Simulation summary

crystal  space group  system  measured  method  remark  result
C8H7Cl4N2O2  P2_1/m, #11  -  volume 11.99 Å³/atom (100 K, diffraction)  r2SCAN+D3(BJ)  -  volume 12 Å3/atom
CoSb2O3Br2  P-1, #2  -  -  r2SCAN+U+rVV10  -  mean Co spin moment together with the spin it induces in its surroundings 3 μ_B
Mg8RhAg2  Immm, #71  -  -  DFT (r2SCAN)  -  EFG Vzz (Rh) 2.44 ×10²¹ V/m²; (Vxx − Vyy)/Vzz at the Rh site 0.60; EFG Vzz (Ag) -1.37 ×10²¹ V/m²; (Vxx − Vyy)/Vzz at the Ag site 0.64
K2AcRhO5  Immm, #71  -  -  DFT (r2SCAN)  -  DOS at EF 0.14 per eV per atom
K2Rh2SeS3  Cm, #8  -  -  hybrid DFT (HSE06)  -  mean interatomic distance between rhodium and its 6 nearest neighbouring atoms 2.430 angstrom
Nb2V2C3  C2/m  -  -  DFT (r2SCAN)  -  elastic shear modulus 145 GPa; elastic modulus (E) 362 GPa
CaGeO3  P-1  Ge on Ca's site, site 2i at 0.07 0.43 0.17, in the growth that favours it most  -  r2SCAN with HSE06 band edges  further charges may be stable  E_form at the VBM (q = +2) -4.95 eV; E_form at the VBM (q = +1) -1.15 eV; E_form at the VBM (q = 0) 1.67 eV
LaCuTeSe  P2_1/c, #14  -  -  r2SCAN+rVV10 shifted to the HSE06 gap  -  refractive index for 589 nm light polarised at an angle of 17° to the a-axis 3.61; refractive index at 589 nm at 12° to the c axis 4.06; refractive index at 589 nm for light polarized along b 4.07
BaCuSeF  P4/nmm, #129  Pm atom occupying a Cu lattice site  -  DD-RSH-CAM  4f levels left out  trap level Et − Ev (2+/+) 2.13 eV; trap depth Ec − Et (2+/+) 1.29 eV; trap level Et − Ev (-/2-) 3.10 eV; trap depth Ec − Et (-/2-) 0.32 eV
Cd2Hg2SSe3  P3m1  -  -  Stillinger-Weber (force field)  -  elastic stiffness constant C44 23.58 GPa; Hill-averaged Poisson ratio 0.297; polycrystalline longitudinal sound velocity 3.640 km s⁻¹; transverse elastic wave velocity in the polycrystal 1.955 km s⁻¹; ΘD (elastic) 216.3 K
β-RhBi2  -  p-type carriers  -  HSE06 + SOC  -  Seebeck coefficient at 300 K and a carrier concentration of 1e+18 cm⁻³ 6 μV K⁻¹; Seebeck coefficient at 300 K and a carrier concentration of 1e+19 cm⁻³ 6 μV K⁻¹; Seebeck coefficient at 300 K and a carrier concentration of 1e+20 cm⁻³ 10 μV K⁻¹; Seebeck coefficient at 300 K and a carrier concentration of 1e+21 cm⁻³ 21 μV K⁻¹
Li2MnSnO4  I-4m2, #119  -  -  hybrid DFT (HSE06)  -  calculated bandgap energy 2.0 eV
CaMg14NiO16  Pmmm, #47  -  -  r2SCAN+U  -  elastic shear modulus 125 GPa; elastic modulus (E) 299 GPa; Poisson's ratio σ 0.19; volumetric mass density 3.75 g/cm3; modulus of hydrostatic compression 163 GPa; Ranganathan–Ostoja-Starzewski anisotropy index 0.10
SnSi2Ge3  Cm, #8  ε_biax = -1% in the (001) plane  -  GFN1-xTB (tight binding)  -  lowest optical-branch frequency at the BZ center (negative for an imaginary mode) 48.47 1/cm
La8MgHf4O20  Pm, #6  -  -  DFT (r2SCAN)  -  E_above_hull 76 meV per atom; cohesive energy Ec 7.11 eV atom⁻¹; volumetric mass density 6.79 g/cm3; spin-orbit-corrected formation energy per atom -3.607 eV atom⁻¹
La4Cu4O4Se3S  P4mm  -  -  DFT (r2SCAN)  -  refractive index n⊥ for polarisation normal to c 2.715; refractive index for polarisation parallel to the c-axis 2.508
MgV2S5O  Cm, #8  -  -  DFT (r2SCAN)  -  highest phonon frequency at q = 0 for the cell used in the calculation 597.9 1/cm
K3SbS3  P2_13, #198  -  -  r2SCAN+rVV10  -  average vibrational frequency of the potassium atoms 113 1/cm; average vibrational frequency of the antimony atoms 121 1/cm; average vibrational frequency of the sulfur atoms 192 1/cm
BeAl2Te4  I-4, #82  -  -  DFT (r2SCAN)  -  total magnetic moment per atom 0.0 Bohr magnetons per atom
Ti3PtSe8  P-3m1, #164  at the lattice parameters of Hf3PtSe8  -  r2SCAN+D3(BJ)  -  lowest optical-branch frequency at the BZ center (negative for an imaginary mode) 13.09 1/cm
ScSn2SbS6  P1  -  -  rev-vdW-DF2  -  average sound velocity vm 2.28 km s⁻¹; maximum sound velocity over all directions 4.60 km s⁻¹; minimum sound velocity over all directions 1.60 km s⁻¹; characteristic acoustic impedance of the polycrystalline material 15.6 MRayl; Cahill's glass limit of the phonon thermal conductivity at 300 K 0.51 W/mK
V2MoRu  Fm-3m, #225  -  -  DFT (r2SCAN)  -  calculated bandgap energy 0.0 eV
TcHICl6  P1, #1  -  -  r2SCAN+rVV10 shifted to the HSE06 gap  -  static refractive index n(0) 2.06; high-frequency dielectric constant 4.22; refractive index n (λ = 589 nm) 2.21; birefringence Δn at long wavelengths 0.443; birefringence Δn at 589 nm 0.579; E_onset (direct absorption, α = 1/μm) 2.54 eV
C15H12ClFN2O5  P-1  -  -  r2SCAN+rVV10 shifted to the HSE06 gap  -  refractive index for 589 nm light polarised at an angle of 36° to the a-axis 1.59; index of refraction at 25° to the b-axis for a wavelength of 589 nm 1.91; refractive index at 589 nm at 48° to the c axis 2.08
LaTaN2O  Fmmm, #69  -  LaTaN2O (alloy, Imma): band gap 2.0 eV (optical measurement)  hybrid DFT (HSE06)  -  calculated Eg (direct) 1.658 eV
Ag2Al  Cmcm, #63  -  -  DFT (r2SCAN)  -  ΘD (elastic) 275.5 K
RbNpS2  R-3m, #166  237Np Mössbauer resonance  -  r2SCAN+rVV10  -  Np IS vs. NpAl2 23 mm/s
NaPd4Cd8  I4/mmm, #139  -  -  DFT (r2SCAN)  -  bulk modulus 80 GPa
C8H10Cl2O4Pb2  P2_1/c, #14  -  -  r2SCAN+rVV10  -  E_above_hull 88 meV per atom; cohesive energy Ec 4.67 eV atom⁻¹; volumetric mass density 3.85 g/cm3; spin-orbit-corrected formation energy per atom -0.591 eV atom⁻¹
Ba4SnS5  I4/m, #87  -  -  DFT (r2SCAN)  -  energy at which optical absorption first reaches 10 per micrometre 1.902 eV; refractive index n (λ = 193 nm) 2.145; extinction coefficient at 193 nm 1.212
Cu2CdSiSe2S2  C2, #5  inner-shell 3d5/2 electrons of Se atoms  -  hybrid DFT (HSE06)  -  electron binding energy with the valence band edge Ev taken as zero 53.23 eV
orthorhombic perovskite NaMgH3  -  n-type carriers  -  r2SCAN + SOC  -  peak relaxation-time-normalized power factor at 300 K with S at least 100 μV K⁻¹ in absolute value 6.0 ×10¹⁰ W/(m K² s)